DFT results

crystal & space group & method & result & measured \\
\hline
Pd5Cu2Te & I4/mmm & DFT-r2SCAN & energy above hull 57 meV/atom; cohesive energy 3.96 eV/atom; states at Fermi level 0.34 per eV per atom; unenhanced Sommerfeld coefficient 6.48 mJ/(mol K²); density 10.91 g/cm³; formation energy with spin-orbit coupling -0.137 eV/atom & - \\
Y₂TiGe₂ & P4/mbm, No. 127 & DFT-r2SCAN & energy above hull 79 meV/atom; cohesive energy 4.98 eV/atom; states at Fermi level 0.44 per eV per atom; unenhanced Sommerfeld coefficient 5.15 mJ/(mol K²); density 5.62 g/cm³ & - \\
La₃As₂Te & Immm, No. 71 & r2SCAN+rVV10 & energy above hull 20 meV/atom; cohesive energy 5.43 eV/atom; states at Fermi level 0.33 per eV per atom; unenhanced Sommerfeld coefficient 4.62 mJ/(mol K²); density 6.24 g/cm³; formation energy with spin-orbit coupling -1.876 eV/atom & - \\
ScRh3B4 & P63/m & DFT-r2SCAN & energy above hull 0.0 meV/atom; cohesive energy 6.28 eV/atom; states at Fermi level 0.12 per eV per atom; unenhanced Sommerfeld coefficient 2.32 mJ/(mol K²); density 7.83 g/cm³ & - \\
TlTa₂S₄ & Imm2, No. 44 & DFT-r2SCAN & energy above hull 0.0 meV/atom; cohesive energy 5.41 eV/atom; states at Fermi level 0.31 per eV per atom; unenhanced Sommerfeld coefficient 5.18 mJ/(mol K²); density 7.26 g/cm³; formation energy with spin-orbit coupling -1.127 eV/atom & - \\
Pr₃Os₂O₁₀ & C2/m, No. 12 & DFT-r2SCAN & energy above hull 0.0 meV/atom; states at Fermi level 0.22 per eV per atom; unenhanced Sommerfeld coefficient 7.8 mJ/(mol K²); density 8.24 g/cm³; net moment without 4f moments 0.00 μB per formula unit; formation energy with spin-orbit coupling -2.452 eV/atom & - \\
La₈Ir₄Au & R3̄m, No. 166 & DFT-r2SCAN & energy above hull 24 meV/atom; cohesive energy 5.61 eV/atom; states at Fermi level 0.86 per eV per atom; unenhanced Sommerfeld coefficient 26.4 mJ/(mol K²); density 7.92 g/cm³; formation energy with spin-orbit coupling -0.707 eV/atom & - \\
In₃Se₄ & C2/m, No. 12 & r2SCAN+rVV10 & energy above hull 50 meV/atom; cohesive energy 3.30 eV/atom; states at Fermi level 0.17 per eV per atom; unenhanced Sommerfeld coefficient 2.73 mJ/(mol K²); density 6.06 g/cm³ & - \\
ZrAl & Pbcm, No. 57 & DFT-r2SCAN & energy above hull 43 meV/atom; cohesive energy 5.14 eV/atom; states at Fermi level 0.54 per eV per atom; unenhanced Sommerfeld coefficient 2.52 mJ/(mol K²); density 5.00 g/cm³ & ZrAl (Cmcm): density 5.02 g/cm³ (X-ray density, Guinier X-ray diffraction) \\
PdGeTe & P2₁3, No. 198 & DFT-r2SCAN & energy above hull 44 meV/atom; cohesive energy 3.71 eV/atom; states at Fermi level 0.22 per eV per atom; unenhanced Sommerfeld coefficient 1.59 mJ/(mol K²); density 8.04 g/cm³; formation energy with spin-orbit coupling -0.285 eV/atom & - \\
SrRhAl₂ & Cmcm, No. 63 & DFT-r2SCAN & energy above hull 31 meV/atom; cohesive energy 4.29 eV/atom; states at Fermi level 0.49 per eV per atom; unenhanced Sommerfeld coefficient 4.60 mJ/(mol K²); density 4.60 g/cm³ & - \\
Sr₄Mg₃Al₅ & P6₃/mmc, No. 194 & DFT-r2SCAN & energy above hull 14 meV/atom; cohesive energy 2.74 eV/atom; states at Fermi level 0.42 per eV per atom; unenhanced Sommerfeld coefficient 12.0 mJ/(mol K²); density 2.94 g/cm³ & - \\
IrPtSi₂ & Pmc2₁, No. 26 & DFT-r2SCAN & energy above hull 0.0 meV/atom; cohesive energy 6.31 eV/atom; states at Fermi level 0.13 per eV per atom; unenhanced Sommerfeld coefficient 1.20 mJ/(mol K²); density 12.58 g/cm³; formation energy with spin-orbit coupling -0.753 eV/atom & - \\
Mg₃CuAg₂ & P4/mmm, No. 123 & DFT-r2SCAN & energy above hull 21 meV/atom; cohesive energy 2.62 eV/atom; states at Fermi level 0.26 per eV per atom; unenhanced Sommerfeld coefficient 3.72 mJ/(mol K²); density 5.70 g/cm³ & - \\
Ca5Pb3 & P63/mcm & DFT-r2SCAN & energy above hull 25 meV/atom; cohesive energy 3.04 eV/atom; states at Fermi level 0.73 per eV per atom; unenhanced Sommerfeld coefficient 13.76 mJ/(mol K²); density 5.15 g/cm³; formation energy with spin-orbit coupling -0.712 eV/atom & - \\
Sr2CaBiO6 & C2/m & DFT-r2SCAN & energy above hull 93 meV/atom; cohesive energy 4.72 eV/atom; states at Fermi level 0.56 per eV per atom; unenhanced Sommerfeld coefficient 13.3 mJ/(mol K²); density 5.65 g/cm³; formation energy with spin-orbit coupling -2.176 eV/atom & - \\
SrLa₁₂Co₆ & Im3̄, No. 204 & DFT-r2SCAN & energy above hull 90 meV/atom; cohesive energy 4.04 eV/atom; states at Fermi level 0.78 per eV per atom; unenhanced Sommerfeld coefficient 35.0 mJ/(mol K²); density 6.25 g/cm³ & - \\
Fe₃Ni₃Rh₂ & Pmmm, No. 47 & DFT-r2SCAN & energy above hull 77 meV/atom; cohesive energy 4.96 eV/atom; states at Fermi level 0.65 per eV per atom; unenhanced Sommerfeld coefficient 12.24 mJ/(mol K²); density 9.42 g/cm³ & - \\
MgPt₆Bi & P4/mmm, No. 123 & DFT-r2SCAN & energy above hull 43 meV/atom; cohesive energy 5.12 eV/atom; states at Fermi level 0.52 per eV per atom; unenhanced Sommerfeld coefficient 9.76 mJ/(mol K²); density 17.84 g/cm³; formation energy with spin-orbit coupling -0.287 eV/atom & - \\
CsCl-type HfCo & - & DFT-r2SCAN & energy above hull 0.0 meV/atom; cohesive energy 5.96 eV/atom; states at Fermi level 0.38 per eV per atom; unenhanced Sommerfeld coefficient 1.78 mJ/(mol K²); density 12.39 g/cm³; formation energy with spin-orbit coupling -0.423 eV/atom & formation enthalpy -95 kJ/mol (experimental value quoted from Guo and Kleppa) \\
Cu₉Ga₂Al & P4/mmm, No. 123 & DFT-r2SCAN & energy above hull 9 meV/atom; cohesive energy 3.82 eV/atom; states at Fermi level 0.29 per eV per atom; unenhanced Sommerfeld coefficient 8.3 mJ/(mol K²); density 8.44 g/cm³ & - \\
SrAu₂Sn₂ & I4/mmm, No. 139 & DFT-r2SCAN & energy above hull 40 meV/atom; cohesive energy 3.58 eV/atom; states at Fermi level 0.33 per eV per atom; unenhanced Sommerfeld coefficient 3.90 mJ/(mol K²); density 9.33 g/cm³; formation energy with spin-orbit coupling -0.548 eV/atom & - \\
SbTeSe4 & P2/m & r2SCAN+rVV10 & energy above hull 39 meV/atom; cohesive energy 2.77 eV/atom; states at Fermi level 0.38 per eV per atom; unenhanced Sommerfeld coefficient 5.40 mJ/(mol K²); density 5.79 g/cm³; formation energy with spin-orbit coupling -0.079 eV/atom & - \\
CaRh₂GaSn & P4/nmm, No. 129 & DFT-r2SCAN & energy above hull 47 meV/atom; cohesive energy 4.51 eV/atom; states at Fermi level 0.50 per eV per atom; unenhanced Sommerfeld coefficient 5.85 mJ/(mol K²); density 7.35 g/cm³; formation energy with spin-orbit coupling -0.691 eV/atom & - \\
Pt₃Cu₇ & C2/m, No. 12 & DFT-r2SCAN & energy above hull 10 meV/atom; cohesive energy 4.58 eV/atom; states at Fermi level 0.36 per eV per atom; unenhanced Sommerfeld coefficient 8.6 mJ/(mol K²); density 13.45 g/cm³; formation energy with spin-orbit coupling -0.144 eV/atom & - \\
Ba₅AuBi₂O & P4/mmm, No. 123 & r2SCAN+rVV10 & energy above hull 82 meV/atom; cohesive energy 3.97 eV/atom; states at Fermi level 0.31 per eV per atom; unenhanced Sommerfeld coefficient 6.57 mJ/(mol K²); density 6.47 g/cm³; formation energy with spin-orbit coupling -1.415 eV/atom & - \\
Sc₃SnN & Pm3̄m, No. 221 & DFT-r2SCAN & energy above hull 0.0 meV/atom; cohesive energy 5.32 eV/atom; states at Fermi level 0.57 per eV per atom; unenhanced Sommerfeld coefficient 6.75 mJ/(mol K²); density 5.06 g/cm³; formation energy with spin-orbit coupling -1.293 eV/atom & - \\
Ta₂Mo₁₃ & P1̄, No. 2 & DFT-r2SCAN & energy above hull 4 meV/atom; cohesive energy 6.01 eV/atom; states at Fermi level 0.46 per eV per atom; unenhanced Sommerfeld coefficient 16.2 mJ/(mol K²); density 11.2 g/cm³; formation energy with spin-orbit coupling -0.074 eV/atom & - \\
SrMg₁₁Au & C2/m, No. 12 & DFT-r2SCAN & energy above hull 24 meV/atom; cohesive energy 2.00 eV/atom; states at Fermi level 0.48 per eV per atom; unenhanced Sommerfeld coefficient 14.7 mJ/(mol K²); density 2.99 g/cm³; formation energy with spin-orbit coupling -0.150 eV/atom & - \\
Ca₂Cu₄Ga₃ & Cmce, No. 64 & DFT-r2SCAN & energy above hull 77 meV/atom; cohesive energy 3.40 eV/atom; states at Fermi level 0.36 per eV per atom; unenhanced Sommerfeld coefficient 7.65 mJ/(mol K²); density 5.93 g/cm³ & - \\
Ba₂SrCaPt & P4/mmm, No. 123 & DFT-r2SCAN & energy above hull 67 meV/atom; cohesive energy 3.15 eV/atom; states at Fermi level 0.66 per eV per atom; unenhanced Sommerfeld coefficient 7.75 mJ/(mol K²); density 4.18 g/cm³; formation energy with spin-orbit coupling -0.395 eV/atom & - \\
Y₂Ru₂Zn & Immm, No. 71 & DFT-r2SCAN & energy above hull 8 meV/atom; cohesive energy 4.82 eV/atom; states at Fermi level 0.67 per eV per atom; unenhanced Sommerfeld coefficient 7.90 mJ/(mol K²); density 7.43 g/cm³ & - \\